Simulation summary

A-type Y2O3 (P-3m1) by r2SCAN -> energy above the ground-state hull 55 meV atom⁻¹, E_coh 7.17 eV per atom, ρ_calc 5.54 g/cm^3 [measured: Y2O3 (Ia-3): cohesive energy 7.21 eV per atom (with the zero-point motion left in, extrapolated to 0 K, from enthalpies of formation and atomisation); Y2O3 (cubic, Mn2O3 type, Ia-3): density 5.01 g/cm³ (X-ray cell dimensions)]